Simulation summary

hybrid DFT (HSE06) predicts that AgCdY [C2/m] (remark: doubtful: it relaxed to a cell whose proportions differ from the given one's by over 8%) has a minimum optical phonon frequency ω_min at the Γ point (imaginary modes negative) of 56.30 1/cm.
r2SCAN+U gives Cu3O12Te2Zn3 [I213] a magnetic moment per atom of 0.00 μ_B/atom.
r2SCAN+rVV10 gives a (110)-oriented surface of GdPdSi3 [P2/m] a work function Φ of 4.06 eV.
r2SCANh gives rock-salt HfN an elastic constant C33 of 625 GPa, an elastic constant C44 of 130 GPa and an elastic constant C66 of 130 GPa. As measured, it has a C44 of 150 GPa (295 K, neutron scattering).